Calculated properties

Cu2InGaTe4 (space group I-42m), +1.5% biaxial strain in the (001) plane, other dimensions held | DFT-r2SCAN | calculated lowest direct band-gap energy E_dir 0.188 eV [expt.: Cu2InGaTe4 (alloy, I-42d): band gap = 1.27 eV (film, optical absorption)]
PtNi (space group R-3m) | PBEsol+SOC | magnetization M 0.48 μ_B/atom [expt.: Ni0.5Pt0.5 (alloy, Fm-3m): saturation moment per atom = 0.22 μB (average moment per atom)]